Computed values

Compound	Symmetry	Case	measured	Theory	Remark	Result
Al(OH)2Br·2H2O	C2/c	-	-	r2SCAN and r2SCAN+rVV10	-	εs 5
AgCuSiTe4Zn	I-4	-	-	r2SCAN+rVV10	-	elastic constant C16 -0.3 GPa
Ba2CaTe3	P-3m1	-	-	r2SCAN+rVV10	-	average volume per atom 39 Å^3/atom
AgBa4O12Ta3	R-3	-	-	r2SCAN meta-GGA	-	theoretical band-gap energy 2.4 eV
CuAlO(AsO4)	P21/c	-	-	r2SCAN meta-GGA	-	mean-field ordering temperature 95 K; Weiss temperature -82 K; magnon energy bandwidth 23 meV; highest magnon speed 8.0 km s⁻¹
MgCu2-type ScNi2(100)/orthorhombic ZnSiN2(100) interface	-	-	-	r2SCAN+rVV10	this method failed a lab check: work of separation	W_sep 3.09 J/m²
KBa2UO5	Immm	-	-	r2SCAN+U	-	net magnetic moment μ 0.0 μB/atom
Ca2PtBi	P4/mmm	-	-	r2SCAN+rVV10	-	Pt 5d electron count per atom (filled states) 9.5; mean energy of the filled platinum 5d states measured from the Fermi level -2.87 eV; Bi 6s electron count per atom (filled states) 1.9; mean energy of the filled bismuth 6s states measured from the Fermi level -10.99 eV; Bi 6p electron count per atom (filled states) 4.1; mean energy of the filled bismuth 6p states measured from the Fermi level -2.57 eV
FMg2N	I41/amd	N self-interstitial, in the growth regime where the defect forms most readily	-	r2SCAN with HSE06 band edges	-	defect formation enthalpy with the Fermi energy at midgap 3.75 eV
Pm-3m Ca3BiN(100) on P21 HfZrO4(001) [ferroelectric hafnia (100)]	-	-	-	r2SCAN+rVV10 with HSE06 band edges	-	barrier height for holes going from Ca3BiN to HfZrO4 5.10 eV
SrAl2O4	Pnma	-	SrAl2O4 (P21): optical gap = 6.5 eV (onset of fundamental absorption in VUV spectra)	r2SCAN meta-GGA	-	theoretical band-gap energy 5.2 eV
tetragonal O3SrTi(101)	I4/mcm	terminated by half a plane of SrO3 over Ti, SrO3 and Ti	-	r2SCAN meta-GGA	-	outward relaxation of surface Sr atoms relative to the slab center 0.07 Å
Ba3O9Rh2Zr	P63/mmc	-	-	r2SCAN meta-GGA	-	average partial charge on barium by Bader partitioning 1.61 e; average partial charge on rhodium by Bader partitioning 1.58 e; average partial charge on zirconium by Bader partitioning 2.60 e; average partial charge on oxygen by Bader partitioning -1.18 e
SbZn2Zr5	I4/mcm	-	-	r2SCAN meta-GGA	-	Zr 4d electron count per atom (filled states) 3.3; mean energy of the filled zirconium 4d states measured from the Fermi level -1.55 eV; Zn 3d electron count per atom (filled states) 9.9; mean energy of the filled zinc 3d states measured from the Fermi level -7.11 eV; Sb 5s electron count per atom (filled states) 1.5; mean energy of the filled antimony 5s states measured from the Fermi level -10.40 eV
SeSi2	Cmcm	I-on-Se substitution, in the growth regime where the defect forms most readily	-	r2SCAN+rVV10 with HSE06 band edges	-	defect formation enthalpy with the Fermi energy at midgap 1.72 eV
BaPt2In2	I4/mmm	-	-	r2SCAN meta-GGA	-	elastic constant C11 106 GPa; elastic constant C12 62.7 GPa; elastic constant C13 74.5 GPa; elastic constant C33 124 GPa; elastic constant C44 27.8 GPa; elastic constant C66 11.4 GPa
CuAl2-type BFe2	-	-	volume = 9.24 Å³/atom (diffraction)	r2SCAN+rVV10	-	average volume per atom 9 Å^3/atom
Ga4GeS7	Pc	-	-	HSE06 hybrid DFT	-	theoretical minimum direct band gap 3.32 eV; theoretical band gap with SOC 3.26 eV
AgV3	Cmmm	-	-	r2SCAN meta-GGA	-	net magnetic moment μ 0.0 μB/atom
CdSe5Zn4	R3m	Se-on-Zn antisite, at (0, 0, 0.8) on Wyckoff site 3a, growth optimized to form this defect	-	r2SCAN with HSE06 band edges	further charges may be stable	defect formation enthalpy with the Fermi energy at midgap 1.61 eV
Co2O12S3	R-3c	-	-	r2SCAN+U shifted to the HSE06 gap	-	RI at 589 nm (polarization ⊥ c) 2.47; refractive index along the c axis at 589 nm 2.27
Ga6AsBi5	R3	-	-	HSE06 hybrid DFT	-	theoretical band-gap energy 0.0 eV
BaCuO2	Cmcm	-	-	r2SCAN+U	-	shear modulus μ 36 GPa; Young's modulus E 95 GPa
SrCa5Ag6	P2/m	neutral Sr-on-Ca antisite (site 3 of 3), 24-atom cell	-	r2SCAN+rVV10	-	mean density of states in a window of roughly ±0.4 eV centred on EF 0.655 states/eV per atom
B4Nb5Ru10Ti	P4/m	-	-	r2SCAN meta-GGA	-	Ti-3d N(EF) per eV per Ti atom 0.17; Nb-4d N(EF) per eV per Nb atom 0.41; Ru-4d N(EF) per eV per Ru atom 0.20; B-2p N(EF) per eV per B atom 0.063
film of W3Cr on a-ZrO2	-	-	-	r2SCAN meta-GGA	a learned potential made the glass; this method failed a lab check: effective work function on HfO₂	effective metal work function 4.02 eV
Tl2ZnFeF6	Immm	-	-	HSE06 hybrid DFT	-	theoretical band-gap energy 3.2 eV
HfNb3Zn8	P3m1	-	-	r2SCAN meta-GGA	-	Hf-5d N(EF) per eV per Hf atom 1.20; Nb-4d N(EF) per eV per Nb atom 1.08; Zn-3d N(EF) per eV per Zn atom 0.016
Ba5Br5Rh	C2/m	-	-	r2SCAN+rVV10	-	Ba 5p electron count per atom (filled states) 5.9; barium 5p band centre (filled states only, valence band top at zero) -14.88 eV; Rh 4d electron count per atom (filled states) 9.0; rhodium 4d band centre (filled states only, valence band top at zero) -2.15 eV; Br 4p electron count per atom (filled states) 5.8; bromine 4p band centre (filled states only, valence band top at zero) -5.81 eV
Ga3Hf2Ru	P63/mmc	-	-	r2SCAN meta-GGA	-	net magnetic moment μ 0.1 μB/atom
AlAs8Ga4In3	Cm	neutral vacant In site (site 2 of 3), calculated in a cell of 32 atoms	-	HSE06 hybrid DFT	-	theoretical width of the largest electronic gap close to EF 0.691 eV; theoretical HOMO-LUMO gap 0.000 eV
As3Sn4	R-3m	-	-	DFT (PBE)	-	formation enthalpy -0.1 eV/atom